{"compound": "silver indium selenide (AgInSe2)", "space_group": "R-3m, No. 166", "method": "r2SCAN meta-GGA", "cell volume per atom [Å³/atom]": 23, "measured": "AgInSe2 (I-42d): volume 27.27 Å³/atom (diffraction)"}
{"compound": "Ba2LuAsO6", "space_group": "Fm-3m", "method": "AM05", "cell volume per atom [Å³/atom]": 14}
{"compound": "Y2RhCuGa4", "space_group": "Amm2, No. 38", "method": "r2SCAN meta-GGA", "cell volume per atom [Å³/atom]": 18}
{"compound": "NaTl2NpTe4", "space_group": "P2/m", "method": "r2SCAN+rVV10", "cell volume per atom [Å³/atom]": 34}
{"compound": "Pt2AuMg3", "space_group": "P4/mmm, No. 123", "system": "at 3 GPa", "method": "DFT-LDA", "cell volume per atom [Å³/atom]": 15}
{"compound": "LaAu2Ge2", "space_group": "I4/mmm", "method": "BEEF-vdW", "cell volume per atom [Å³/atom]": 22}
{"compound": "Y4ON3", "space_group": "C2/m, No. 12", "method": "r2SCAN meta-GGA", "cell volume per atom [Å³/atom]": 14}
{"compound": "ZnSiAsP", "space_group": "I212121", "method": "r2SCAN meta-GGA", "cell volume per atom [Å³/atom]": 20}
{"compound": "MgCd4S5", "space_group": "I-4, No. 82", "method": "PET-OMAD-S+D3(BJ) (machine-learned potential)", "cell volume per atom [Å³/atom]": 24}
{"compound": "titanium dioxide (TiO2)", "space_group": "P63/mmc, No. 194", "method": "DFT (PBEsol)", "cell volume per atom [Å³/atom]": 24, "measured": "TiO2 (P42/mnm): volume 10.41 Å³/atom (diffraction)"}
{"compound": "BaSr7Sn16", "space_group": "Pm, No. 6", "method": "DFT (PBEsol)", "cell volume per atom [Å³/atom]": 31}
{"compound": "Ba5SrCa2", "space_group": "Pmc21, No. 26", "method": "r2SCAN meta-GGA", "cell volume per atom [Å³/atom]": 59}
{"compound": "NiAs-type beryllium telluride", "space_group": "P63/mmc, No. 194", "system": "at 5 GPa", "method": "N12", "cell volume per atom [Å³/atom]": 17}
{"compound": "TiNbC", "space_group": "P3m1, No. 156", "system": "3 + 3 superlattice", "method": "HSE06 hybrid DFT", "cell volume per atom [Å³/atom]": 13}
{"compound": "Y4PdAu3", "space_group": "Pmm2, No. 25", "method": "r2SCAN meta-GGA", "cell volume per atom [Å³/atom]": 23}
{"compound": "C15 ZrZn2", "method": "MACE-MPA-0 (machine-learned potential)", "cell volume per atom [Å³/atom]": 17, "measured": "volume 16.86 Å³/atom (diffraction)"}
{"compound": "Ge6S3Se2Te", "space_group": "Cm, No. 8", "system": "+2.4% biaxial strain in the (001) plane", "method": "DFT (PBEsol)", "cell volume per atom [Å³/atom]": 22}
{"compound": "Pb4Cd2TeSSe4", "space_group": "C2", "system": "-1.6% biaxial strain in the (100) plane", "method": "r2SCAN meta-GGA", "cell volume per atom [Å³/atom]": 27}
{"compound": "Ni7Ge", "space_group": "Fm-3m, No. 225", "method": "r2SCAN meta-GGA", "cell volume per atom [Å³/atom]": 11}
{"compound": "Y2RuSn2", "space_group": "Ibam, No. 72", "method": "r2SCAN meta-GGA", "cell volume per atom [Å³/atom]": 25}
{"compound": "Ti6MnGe", "space_group": "F4132, No. 210", "method": "r2SCAN meta-GGA", "cell volume per atom [Å³/atom]": 16}
{"compound": "Cu2MgSiSe4", "space_group": "I-42m, No. 121", "method": "r2SCAN meta-GGA", "cell volume per atom [Å³/atom]": 22, "measured": "Cu2MgSiSe4 (Pmn21): volume 21.98 Å³/atom (293 K, diffraction)"}
{"compound": "Zr5TaN5H2", "space_group": "R3m, No. 160", "method": "r2SCAN meta-GGA", "cell volume per atom [Å³/atom]": 11}
{"compound": "CsCl-type VRu", "system": "started as P4/mmm", "method": "r2SCAN meta-GGA", "cell volume per atom [Å³/atom]": 13, "measured": "volume 13.37 Å³/atom (diffraction)"}
{"compound": "CePr3N4", "space_group": "Cmmm, No. 65", "method": "r2SCAN meta-GGA", "cell volume per atom [Å³/atom]": 17}
{"compound": "Ca8Zn3Ag", "space_group": "P422, No. 89", "method": "AM05", "cell volume per atom [Å³/atom]": 30}
{"compound": "Nb3Mn8Rh", "space_group": "P3m1, No. 156", "method": "r2SCAN meta-GGA", "cell volume per atom [Å³/atom]": 14}
{"compound": "TiTaFeCo", "space_group": "F-43m", "method": "mBEEF", "cell volume per atom [Å³/atom]": 14}
{"compound": "orthorhombic tridymite (silica)", "space_group": "C2221, No. 20", "system": "-0.5% biaxial strain in the (001) plane", "method": "DFT (PBEsol)", "cell volume per atom [Å³/atom]": 15, "measured": "unstrained SiO2 (C2221): volume 15.08 Å³/atom (diffraction)"}
{"compound": "gallium niobate (GaNbO4)", "space_group": "C2/m, No. 12", "method": "r2SCAN+rVV10", "cell volume per atom [Å³/atom]": 12, "measured": "GaNbO4 (C2): volume 12.59 Å³/atom (diffraction)"}
{"compound": "La6Mg5In", "space_group": "Cmmm, No. 65", "method": "r2SCAN meta-GGA", "cell volume per atom [Å³/atom]": 31}
{"compound": "half-Heusler titanium cobalt antimonide", "space_group": "F-43m, No. 216", "method": "optB88-vdW", "cell volume per atom [Å³/atom]": 17}